Calculated properties

At the r²SCAN+rVV10 level, Fr$_{2}$NpI$_{6}$ in Fm$\bar{3}$m shows a formation energy of -1.5 eV per atom.
At the r2SCAN level, HfTiNi6 in Cmmm shows a frequency of the lowest Γ-point optical mode (negative values denote imaginary frequencies) of 102.2 cm^-1.
At the r²SCAN+rVV10 level, SiO$_{2}$(100) (I$\bar{4}$2d)/tetragonal LaOF(100) shows a shortest film–substrate distance of 1.61 Å.
At the r2SCAN level, MnNi$_{4}$Pt$_{7}$ in P$\bar{1}$ shows an absolute local spin moment on Mn including SOC of 3.90 Bohr magnetons, an absolute local spin moment on Ni including SOC of 0.95 Bohr magnetons and a total m$_{s}$ (with SOC) of 9.45 μB per formula unit.
According to r²SCAN+U, NaMn$_{2}$CrF$_{8}$ in Cmmm has a Curie point T$_{c}$ of 20 K, a mean-field ordering temperature of 28 K, a Curie–Weiss temperature of 23 K, a width of the magnon spectrum of 8.1 meV, a spin-wave stiffness constant D of 7.3 meV Å² and an exchange stiffness of 0.25 pJ/m.
According to r²SCAN+rVV10 with HSE06 band edges, the vanadium self-interstitial in sulvanite-type Cu$_{3}$VTe$_{4}$ (remark: further charges may be stable) has a zero-phonon line energy E$_{ZPL}$ for capture of a hole by the defect with charge 0 of 0.60 eV, a d$_{FC}$ (hole capture, initial charge state 0) of 0.08 eV, a vertical emission energy for radiative hole capture by the 0 state of 0.52 eV and a FWHM at 300 K of the luminescence from hole capture by a centre of charge 0 of 0.15 eV.
At the optB86b-vdW level, TiFeCoSi in P4$_{2}$22 shows a magnetic moment of 0.2 Bohr magnetons per atom. In experiments on TiFeCoSi (F-43m), the saturation moment per atom is 0.3108 μB (magnetometry).
According to HSE06+SOC, electrons in YSc$_{3}$O$_{6}$ in P2$_{1}$/m has a thermopower S with 1e+18 carriers/cm³ at 300 K of -492 uV/K, a thermopower S with 1e+19 carriers/cm³ at 300 K of -296 uV/K and a thermopower S with 1e+20 carriers/cm³ at 300 K of -122 uV/K.